Calculations on CaFeO<sub>3</sub> (P-1) (double counting: following, kelvin: 600) with PBEsol+DMFT at 600 K, paramagnetic yield a computed energy gap of the paramagnetic state from dynamical mean-field theory of 1.0 eV, a maximum persistent local moment μ<sub>loc</sub> (one Cartesian component, paramagnetic DMFT) of 3.8 Bohr magnetons and a largest instantaneous local magnetic moment along one axis from DMFT of 3.97 Bohr magnetons.

With PBEsol+DMFT at 600 K, paramagnetic, we obtain for Ba2CoMnO6 (Pmma) (double counting: following, kelvin: 600) a computed energy gap of the paramagnetic state from dynamical mean-field theory of 0.0 eV, a maximum persistent local moment μ<sub>loc</sub> (one Cartesian component, paramagnetic DMFT) of 2.9 Bohr magnetons and a largest instantaneous local magnetic moment along one axis from DMFT of 3.08 Bohr magnetons.

With PBEsol+DMFT at 600 K, paramagnetic, we obtain for BeMnCl<sub>4</sub> (I-4) (double counting: following, kelvin: 600) a computed energy gap of the paramagnetic state from dynamical mean-field theory of 6.1 eV, a maximum persistent local moment μ<sub>loc</sub> (one Cartesian component, paramagnetic DMFT) of 4.9 Bohr magnetons and a largest instantaneous local magnetic moment along one axis from DMFT of 4.88 Bohr magnetons.

With PBEsol+DMFT at 600 K, paramagnetic, we obtain for Li<sub>2</sub>NiGaO<sub>4</sub> (P-1) (double counting: following, kelvin: 600) a computed energy gap of the paramagnetic state from dynamical mean-field theory of 0.3 eV, a maximum persistent local moment μ<sub>loc</sub> (one Cartesian component, paramagnetic DMFT) of 1.0 Bohr magnetons and a largest instantaneous local magnetic moment along one axis from DMFT of 1.35 Bohr magnetons.

With PBEsol+DMFT at 600 K, paramagnetic, we obtain for R-MnO<sub>2</sub> (double counting: following, kelvin: 600) a computed energy gap of the paramagnetic state from dynamical mean-field theory of 1.9 eV, a maximum persistent local moment μ<sub>loc</sub> (one Cartesian component, paramagnetic DMFT) of 2.9 Bohr magnetons and a largest instantaneous local magnetic moment along one axis from DMFT of 3.13 Bohr magnetons. When MnO2 (P42/mnm) is measured, the band gap is 0.26 eV (powder).

With PBEsol+DMFT at 600 K, paramagnetic, we obtain for MnSc2Se4 (Fd-3m) (double counting: following, kelvin: 600) a computed energy gap of the paramagnetic state from dynamical mean-field theory of 1.3 eV, a maximum persistent local moment μ<sub>loc</sub> (one Cartesian component, paramagnetic DMFT) of 4.8 Bohr magnetons and a largest instantaneous local magnetic moment along one axis from DMFT of 4.79 Bohr magnetons.

With PBEsol+DMFT at 600 K, paramagnetic, we obtain for KMnCl<sub>3</sub> (Pnma) (double counting: following, kelvin: 600) a computed energy gap of the paramagnetic state from dynamical mean-field theory of 4.5 eV, a maximum persistent local moment μ<sub>loc</sub> (one Cartesian component, paramagnetic DMFT) of 4.9 Bohr magnetons and a largest instantaneous local magnetic moment along one axis from DMFT of 4.87 Bohr magnetons.

Calculations on Na<sub>4</sub>NiSbO<sub>6</sub> (C2) (double counting: following, kelvin: 600) with PBEsol+DMFT at 600 K, paramagnetic yield a computed energy gap of the paramagnetic state from dynamical mean-field theory of 0.3 eV, a maximum persistent local moment μ<sub>loc</sub> (one Cartesian component, paramagnetic DMFT) of 1.0 Bohr magnetons and a largest instantaneous local magnetic moment along one axis from DMFT of 1.38 Bohr magnetons.

With PBEsol+DMFT at 600 K, paramagnetic, we obtain for Co2TiI7 (C2/m) (double counting: following, kelvin: 600) (remark: probably too wide) a computed energy gap of the paramagnetic state from dynamical mean-field theory of 1.0 eV.

With PBEsol+DMFT at 600 K, paramagnetic, we obtain for MnIn2GaO6 (P-6m2) (double counting: following, kelvin: 600) a computed energy gap of the paramagnetic state from dynamical mean-field theory of 1.1 eV, a maximum persistent local moment μ<sub>loc</sub> (one Cartesian component, paramagnetic DMFT) of 3.8 Bohr magnetons and a largest instantaneous local magnetic moment along one axis from DMFT of 3.93 Bohr magnetons.